Computed values

crystal & symmetry & system & theory & remark & energy of formation [eV/atom] & experiment \\
\hline
Mg6CoMnO8 & P4/mmm & - & r2SCAN+U & - & -2.67 & - \\
CdAs2 & Pna2_1 & - & hybrid DFT (HSE06) & doubtful: it includes the strain energy of another functional's geometry & -0.16 & CdAs2 (I4122): formation enthalpy = -17.6 kJ/mol (298.15 K) \\
Ta5Ga2Si & I4/mcm & - & DFT (r2SCAN) & - & -0.44 & - \\
D023 HfAl3 & I4/mmm & - & DFT (PBEsol) & - & -0.41 & formation enthalpy = -148 kJ/mol (powder, 300 K, high-temperature direct drop calorimetry) \\
BaBi2S4 & R-3m & - & r2SCAN+rVV10 & - & -1.01 & - \\
ScIrSb & Pnma & - & DFT (r2SCAN) & - & -0.89 & - \\
BaAl2Ge1.5Si0.5 & I4/mmm & substitutionally disordered alloy & DFT (r2SCAN) & - & -0.45 & - \\
NbSnSi6C4Ge4 & Amm2 & - & optB86b-vdW & doubtful: it includes the strain energy of another functional's geometry & 0.30 & - \\
Hf2TaWC4 & I4/mmm & - & hybrid DFT (HSE06) & doubtful: it includes the strain energy of another functional's geometry & -0.65 & - \\
K2CoP4O12 & Cc & - & r2SCAN+U & - & -2.40 & - \\
V4P3 & C2/m & - & DFT (r2SCAN) & - & -0.92 & - \\
Ba4H4Se4I3Br & Cm & - & MS-PBEl & doubtful: it includes the strain energy of another functional's geometry & -1.30 & - \\